First-principles data

According to r2SCAN, Ca3Mg2Zn9 (Immm) has a computed band gap of 0.00 eV.

According to HSE06, monoclinic phosphorus (C2/m) has a computed band gap of 3.37 eV. As measured, P (black phosphorus (orthorhombic, layered), Cmce) has a band gap of 0.28 eV (12 K, FTIR reflectivity).